[r2SCAN+rVV10] NaBr·2H2O [P21/c]: bulk over shear modulus = 3.09, longitudinal sound speed = 3.55 km/s, transverse sound speed = 1.69 km/s, mean sound speed = 1.90 km/s, Debye temperature = 243 K, minimum lattice thermal conductivity = 0.71 W/(m K)
[r2SCAN] hexagonal Gd2O2S [P-3m1, trigonal]: bulk over shear modulus = 1.84, longitudinal sound speed = 5.33 km/s, transverse sound speed = 2.99 km/s, mean sound speed = 3.33 km/s, Debye temperature = 385 K, minimum lattice thermal conductivity = 0.95 W/(m K)
[r2SCAN] orthorhombic Mg2SiO4 [Cmc2_1, orthorhombic]: bulk over shear modulus = 1.86, longitudinal sound speed = 9.22 km/s, transverse sound speed = 5.16 km/s, mean sound speed = 5.75 km/s, Debye temperature = 833 K, minimum lattice thermal conductivity = 2.6 W/(m K) [observed: Mg2SiO4 (Pnma): transverse speed of sound 5.02 km/s (at room temperature, from the shear modulus and density), mean speed of sound 5.553 km/s (measured elastic constants); Mg2SiO4 (forsterite, Pnma): Debye temperature 766 K (from elastic constants, low-temperature limit); Mg2SiO4 (olivine, Pnma): longitudinal speed of sound 8.534 km/s]
[r2SCAN] Br-sodalite Al3Na4Si3O12Br: bulk over shear modulus = 1.95, longitudinal sound speed = 6.37 km/s, transverse sound speed = 3.51 km/s, mean sound speed = 3.92 km/s, Debye temperature = 468 K, minimum lattice thermal conductivity = 1.2 W/(m K)
[r2SCAN] hexagonal RuHf6Sb2 [P-62m, hexagonal] (remark: metallic, and in good metals electrons carry most of the heat): bulk over shear modulus = 2.01, longitudinal sound speed = 4.22 km/s, transverse sound speed = 2.31 km/s, mean sound speed = 2.57 km/s, Debye temperature = 278 K, minimum lattice thermal conductivity = 0.65 W/(m K)
[r2SCAN] monoclinic In5Fe2Ti4 [P2/m, monoclinic] (remark: metallic, and in good metals electrons carry most of the heat): bulk over shear modulus = 1.58, longitudinal sound speed = 4.86 km/s, transverse sound speed = 2.85 km/s, mean sound speed = 3.15 km/s, Debye temperature = 357 K, minimum lattice thermal conductivity = 0.85 W/(m K)
[r2SCAN] Tb2NiAs2 [P63/mmc] (remark: metallic, and in good metals electrons carry most of the heat): bulk over shear modulus = 1.88, longitudinal sound speed = 4.57 km/s, transverse sound speed = 2.55 km/s, mean sound speed = 2.84 km/s, Debye temperature = 308 K, minimum lattice thermal conductivity = 0.71 W/(m K)
[r2SCAN+U] double perovskite RuCoLa2O6: bulk over shear modulus = 3.09, longitudinal sound speed = 5.80 km/s, transverse sound speed = 2.76 km/s, mean sound speed = 3.10 km/s, Debye temperature = 398 K, minimum lattice thermal conductivity = 1.2 W/(m K)
[r2SCAN] tetragonal InNi5Si [P4/mmm, tetragonal] (remark: metallic, and in good metals electrons carry most of the heat): bulk over shear modulus = 2.83, longitudinal sound speed = 5.62 km/s, transverse sound speed = 2.76 km/s, mean sound speed = 3.10 km/s, Debye temperature = 398 K, minimum lattice thermal conductivity = 1.2 W/(m K)
[r2SCAN] orthorhombic Zn8Ba3 [Immm, orthorhombic] (remark: metallic, and in good metals electrons carry most of the heat): bulk over shear modulus = 4.84, longitudinal sound speed = 2.93 km/s, transverse sound speed = 1.18 km/s, mean sound speed = 1.33 km/s, Debye temperature = 135 K, minimum lattice thermal conductivity = 0.34 W/(m K)
[r2SCAN] hexagonal Pd6GeSb2 [P-62m, hexagonal] (remark: metallic, and in good metals electrons carry most of the heat): bulk over shear modulus = 5.74, longitudinal sound speed = 4.07 km/s, transverse sound speed = 1.53 km/s, mean sound speed = 1.74 km/s, Debye temperature = 202 K, minimum lattice thermal conductivity = 0.61 W/(m K)
[r2SCAN+rVV10] rhombohedral ZnLaAsSe [R-3m, rhombohedral]: bulk over shear modulus = 1.99, longitudinal sound speed = 3.29 km/s, transverse sound speed = 1.80 km/s, mean sound speed = 2.01 km/s, Debye temperature = 201 K, minimum lattice thermal conductivity = 0.43 W/(m K)
[r2SCAN+rVV10] vacancy-ordered double perovskite Cs2TeCl6: bulk over shear modulus = 1.79, longitudinal sound speed = 2.76 km/s, transverse sound speed = 1.56 km/s, mean sound speed = 1.74 km/s, Debye temperature = 165 K, minimum lattice thermal conductivity = 0.33 W/(m K)
[r2SCAN+rVV10] orthorhombic In2Te3 [Imm2, orthorhombic]: bulk over shear modulus = 1.81, longitudinal sound speed = 2.77 km/s, transverse sound speed = 1.56 km/s, mean sound speed = 1.74 km/s, Debye temperature = 156 K, minimum lattice thermal conductivity = 0.30 W/(m K) [observed: In2Te3 (F-43m): longitudinal speed of sound 2.56 km/s; In2Te3 (α, F-43m): Debye temperature 159 K (polycrystal, from elastic constants, sound velocities)]
[r2SCAN] Sc4MgCuGa2 [R-3m] (remark: metallic, and in good metals electrons carry most of the heat): bulk over shear modulus = 1.67, longitudinal sound speed = 5.67 km/s, transverse sound speed = 3.27 km/s, mean sound speed = 3.63 km/s, Debye temperature = 405 K, minimum lattice thermal conductivity = 0.95 W/(m K)
[r2SCAN] monoclinic AmI3O9 [P2_1/c, monoclinic]: bulk over shear modulus = 1.66, longitudinal sound speed = 2.97 km/s, transverse sound speed = 1.72 km/s, mean sound speed = 1.90 km/s, Debye temperature = 225 K, minimum lattice thermal conductivity = 0.56 W/(m K)
[r2SCAN] tetragonal Ni9MnSb2 [P4/mmm, tetragonal] (remark: metallic, and in good metals electrons carry most of the heat): bulk over shear modulus = 2.18, longitudinal sound speed = 5.59 km/s, transverse sound speed = 2.98 km/s, mean sound speed = 3.33 km/s, Debye temperature = 432 K, minimum lattice thermal conductivity = 1.2 W/(m K)
[r2SCAN] orthorhombic ZnAuCa [Pnma, orthorhombic] (remark: metallic, and in good metals electrons carry most of the heat): bulk over shear modulus = 3.82, longitudinal sound speed = 3.38 km/s, transverse sound speed = 1.49 km/s, mean sound speed = 1.68 km/s, Debye temperature = 181 K, minimum lattice thermal conductivity = 0.46 W/(m K)
[r2SCAN] orthorhombic Ag5IrCa6 [Cmmm, orthorhombic] (remark: metallic, and in good metals electrons carry most of the heat): bulk over shear modulus = 2.65, longitudinal sound speed = 3.47 km/s, transverse sound speed = 1.74 km/s, mean sound speed = 1.95 km/s, Debye temperature = 202 K, minimum lattice thermal conductivity = 0.47 W/(m K)
[r2SCAN] orthorhombic ScPtAgO4 [Imma, orthorhombic]: bulk over shear modulus = 4.20, longitudinal sound speed = 5.01 km/s, transverse sound speed = 2.13 km/s, mean sound speed = 2.41 km/s, Debye temperature = 305 K, minimum lattice thermal conductivity = 0.93 W/(m K)
[r2SCAN+rVV10] 2H-MoTe2 [P6_3/mmc, hexagonal]: bulk over shear modulus = 1.34, longitudinal sound speed = 3.23 km/s, transverse sound speed = 1.98 km/s, mean sound speed = 2.18 km/s, Debye temperature = 220 K, minimum lattice thermal conductivity = 0.46 W/(m K)
[r2SCAN] monoclinic CaSeO3 [P2_1/c, monoclinic]: bulk over shear modulus = 1.71, longitudinal sound speed = 5.32 km/s, transverse sound speed = 3.05 km/s, mean sound speed = 3.39 km/s, Debye temperature = 417 K, minimum lattice thermal conductivity = 1.1 W/(m K)
[r2SCAN] Sc8C2N3 [C2/m] (remark: metallic, and in good metals electrons carry most of the heat): bulk over shear modulus = 1.39, longitudinal sound speed = 8.21 km/s, transverse sound speed = 4.98 km/s, mean sound speed = 5.50 km/s, Debye temperature = 663 K, minimum lattice thermal conductivity = 1.7 W/(m K)
[r2SCAN] Sc4Ru2RhSn [R-3m] (remark: metallic, and in good metals electrons carry most of the heat): bulk over shear modulus = 2.57, longitudinal sound speed = 5.33 km/s, transverse sound speed = 2.70 km/s, mean sound speed = 3.03 km/s, Debye temperature = 346 K, minimum lattice thermal conductivity = 0.88 W/(m K)
[r2SCAN+U] CaNiCoF6 [P42nm]: bulk over shear modulus = 3.33, longitudinal sound speed = 5.99 km/s, transverse sound speed = 2.77 km/s, mean sound speed = 3.12 km/s, Debye temperature = 398 K, minimum lattice thermal conductivity = 1.2 W/(m K)
[r2SCAN] Ta2Ni3 [P4/nmm] (remark: metallic, and in good metals electrons carry most of the heat): bulk over shear modulus = 2.56, longitudinal sound speed = 5.15 km/s, transverse sound speed = 2.61 km/s, mean sound speed = 2.93 km/s, Debye temperature = 367 K, minimum lattice thermal conductivity = 1.0 W/(m K)
[r2SCAN] orthorhombic AlAuNb4 [Cmmm, orthorhombic] (remark: metallic, and in good metals electrons carry most of the heat): bulk over shear modulus = 2.86, longitudinal sound speed = 5.10 km/s, transverse sound speed = 2.49 km/s, mean sound speed = 2.80 km/s, Debye temperature = 322 K, minimum lattice thermal conductivity = 0.84 W/(m K)
[r2SCAN+rVV10] monoclinic C5H5BrN2 [P2_1/c, monoclinic]: bulk over shear modulus = 2.63, longitudinal sound speed = 2.99 km/s, transverse sound speed = 1.50 km/s, mean sound speed = 1.68 km/s, Debye temperature = 227 K, minimum lattice thermal conductivity = 0.68 W/(m K)
[r2SCAN] rhombohedral Nb6Sr7O21 [R-3, rhombohedral] (remark: metallic, and in good metals electrons carry most of the heat): bulk over shear modulus = 1.96, longitudinal sound speed = 6.61 km/s, transverse sound speed = 3.64 km/s, mean sound speed = 4.06 km/s, Debye temperature = 510 K, minimum lattice thermal conductivity = 1.4 W/(m K)
[r2SCAN] trigonal Ir2AgO6 [P-31m, trigonal] (remark: metallic, and in good metals electrons carry most of the heat): bulk over shear modulus = 2.66, longitudinal sound speed = 4.03 km/s, transverse sound speed = 2.02 km/s, mean sound speed = 2.26 km/s, Debye temperature = 293 K, minimum lattice thermal conductivity = 0.85 W/(m K)
[r2SCAN+U] tetragonal NiBi2O6 [P4_2/mnm, tetragonal]: bulk over shear modulus = 2.30, longitudinal sound speed = 5.39 km/s, transverse sound speed = 2.83 km/s, mean sound speed = 3.16 km/s, Debye temperature = 404 K, minimum lattice thermal conductivity = 1.1 W/(m K)
[r2SCAN] orthorhombic AlIrHf [Pnma, orthorhombic] (remark: metallic, and in good metals electrons carry most of the heat): bulk over shear modulus = 4.37, longitudinal sound speed = 4.23 km/s, transverse sound speed = 1.77 km/s, mean sound speed = 2.00 km/s, Debye temperature = 232 K, minimum lattice thermal conductivity = 0.65 W/(m K)